Computed values

Cu14AuGa (#38)
functional: r2SCAN meta-GGA
NN Cu–Cu separation: 2.50 angstrom
closest Cu–Au contact distance: 2.57 angstrom
closest Cu–Ga contact distance: 2.57 angstrom

LiAu2 (#63)
functional: r2SCAN meta-GGA
real part of the relative permittivity at 633 nm: -12
imaginary dielectric function ε_2(633 nm): 13

melt-quenched amorphous Ge35Se49Te16
functional: r2SCAN+rVV10
remark: a learned potential made the glass
mass per unit volume: 4.567 g/cc
Young's modulus of elasticity: 19.612 GPa
average CN: 2.700
average bond length: 2.451 angstrom
formation energy per atom: -0.136 eV/atom

Tl2NpO2F4 (C2/m)
functional: r2SCAN+U
occupation n_6s per Tl atom: 1.8
centroid of the occupied Tl 6s PDOS (E_VBM = 0): -2.02 eV
occupation n_6p per Tl atom: 0.4
centroid of the occupied Tl 6p PDOS (E_VBM = 0): -3.26 eV
occupation n_6d per Np atom: 1.6
centroid of the occupied Np 6d PDOS (E_VBM = 0): -3.64 eV

AlIn3S2Se4 (#8)
functional: DFT (PBEsol)
lowest zone-centre optic mode frequency (negative when imaginary): 36.69 cm⁻¹
average high-frequency dielectric constant: 5.418
n_∞ (orientational average): 2.328

LaMgAu4Al2 (R-3m)
functional: r2SCAN meta-GGA
real part of the relative permittivity at 633 nm: -9.5
imaginary dielectric function ε_2(633 nm): 15

LiAgC2 (P-6m2)
functional: r2SCAN meta-GGA
average Bader volume per Li atom: 3.6 Å3
average Bader volume per Ag atom: 27.2 Å3
average Bader volume per C atom: 17.4 Å3

Hg11Cd9Te4S16 (#81)
functional: r2SCAN+rVV10
bulk modulus: 51 GPa

SrB2PtO6 (R-3), -1.2% biaxial strain in the (0001) plane
functional: HSE06+BSE
lowest bright exciton energy: 3.738 eV

Na3Mg2P5O16 (P2/c)
functional: r2SCAN meta-GGA
average QTAIM charge of Na: 0.90 e
average QTAIM charge of Mg: 1.79 e
average QTAIM charge of P: 3.88 e
average QTAIM charge of O: -1.60 e

cubic iridium(111)/hexagonal Nb5N6(0001) junction
functional: r2SCAN+rVV10
separation work: 3.19 J m-2
shortest interatomic distance across the interface: 2.76 angstrom
contact potential difference (CPD): 2.13 eV

La5Pt2Sn (#140)
functional: r2SCAN meta-GGA
electronic density of states at the Fermi level N(E_F): 0.83 per eV per atom

Mg2ZnMoN4 (#121)
functional: r2SCAN meta-GGA
phonon free energy at 50 K: 75 meV/atom
phonon free energy at 100 K: 74 meV/atom
phonon free energy at 200 K: 67 meV/atom
phonon free energy at 298 K: 53 meV/atom
phonon free energy at 600 K: -23 meV/atom
phonon free energy at 1000 K: -179 meV/atom

Si5B24 (#1)
functional: r2SCAN+rVV10
cell volume per atom: 10 Å3/atom

P-3m1 Nd2O2Se(01-11) on Pmn21 Cu2CdSiS4(010)
functional: r2SCAN+rVV10
separation work: 0.49 J m-2
shortest interatomic distance across the interface: 2.44 angstrom
dipole potential step across the interface: -0.31 eV

ZrSi5C6 (#115)
functional: PET-MAD-S 1.6 (machine-learned potential)
remark: doubtful: the cell is unstable against strain in DFT
bulk modulus: 195 GPa

CaLaGaGe (#38), keeping the CaLaGaSi lattice
functional: HSE06 hybrid DFT
density of electronic states g(E) within roughly 0.2 eV on either side of the Fermi level: 0.324 states/eV per atom
⟨v_F⟩: 4.227 10⁵ m/s
isotropic shear modulus μ (Hill approximation): 38.83 GPa
Hill-averaged Young's modulus: 95.60 GPa
Poisson's ratio ν_H in the Hill approximation: 0.231
longitudinal wave velocity of the polycrystalline aggregate: 4.660 km s⁻¹

LiGdPo2 (#166)
functional: HSE06 hybrid DFT
theoretical energy band gap: 1.2 eV

NaInAs (C2/m)
functional: r2SCAN+rVV10 shifted to the HSE06 gap
theoretical onset energy in excess of the band gap E_g: 0.23 eV
direct optical absorption onset E_onset at 10 μm⁻¹: 1.95 eV
589 nm absorption coefficient due to k-conserving transitions: 13 per μm
photovoltaic efficiency limit of a 0.5 μm film from direct optical transitions: 20.4 %

RbMgVBr6 (#5)
functional: r2SCAN+U+rVV10 shifted to the HSE06 gap
principal refractive index at 589 nm (axis inclined 17° to c): 1.82
b-axis refractive index at 589 nm: 1.86
refractive index at 589 nm in a direction 17° from the a axis: 1.87

galena (PbS)
functional: DFT (PBEsol)
remark: without LO-TO splitting
highest phonon wavenumber at q = 0 (without LO–TO splitting): 72 cm⁻¹
observed: highest zone-centre phonon 65 cm⁻¹ (at 300 K)

PtAsP (P213)
functional: r2SCAN meta-GGA
largest thickness-shear coupling k²: 0.0 %
highest transverse thin-film piezoelectric coefficient e_31,f: 0.01 C/m2
(e_31,f²/ε)_max: 0 GPa

HfZrCS (#186)
functional: r2SCAN meta-GGA
absorption cross section per unit volume of a small sphere in water from 400 to 700 nm: 22 μm²/μm³
absorption cross section per unit volume of a small sphere in water from 700 to 1350 nm: 5.5 μm²/μm³

gallium antimonide (100) covered by Sc5Pb3
functional: r2SCAN meta-GGA
specific interfacial energy: -0.52 J m-2

ZnCd3Te4 (P3m1)
functional: PBEsol+U
effective mass of electrons: 0.06 mₑ

ScNi4Cu2 (I4/mmm)
functional: r2SCAN meta-GGA
bulk modulus: 170 GPa

Rb2Mn3Se4 (#72), neutral interstitial Rb (Rb_i), cell size N_atoms = 36
functional: optB88-vdW
remark: not the ground state
total spin moment per cell: 59 Bohr magnetons
maximum site-projected spin moment: 4.487 Bohr magnetons

CdSiP2 (#122)
functional: HSE06 hybrid DFT
bulk modulus: 83 GPa
observed: bulk modulus 97 GPa (chalcopyrite)

DyPSeS3 (#2)
functional: r2SCAN+rVV10
remark: 4f levels left out
distance to the convex hull: 14 meV/atom
crystal density: 4.17 g/cc

chalcopyrite CuInS2 (#122), biaxial ε_∥ = +1.5%, (001) plane
functional: DFT (PBEsol)
lowest zone-centre optic mode frequency (negative when imaginary): 72.48 cm⁻¹
lattice thermal conductivity at 300 K, averaged over x, y and z: 11.23 W/m·K
phonon thermal conductivity κ_ph in the plane normal to c at 300 K: 11.43 W/m·K
κ_L,c(300 K): 10.83 W/m·K
average κ_L at 300 K (isotopically pure): 11.29 W/m·K
observed: unstrained CuInS2 (chalcopyrite, I-42d): thermal conductivity 0.037 W/(cm K), or 3.7 W/(m K)

In3S4 (#227)
functional: DFT (PBEsol)
formation enthalpy: -0.5 eV/atom

LaBiRuAlO6 (R3), at 6 GPa
functional: SevenNet-0 (machine-learned potential)
cell volume per atom: 12 Å3/atom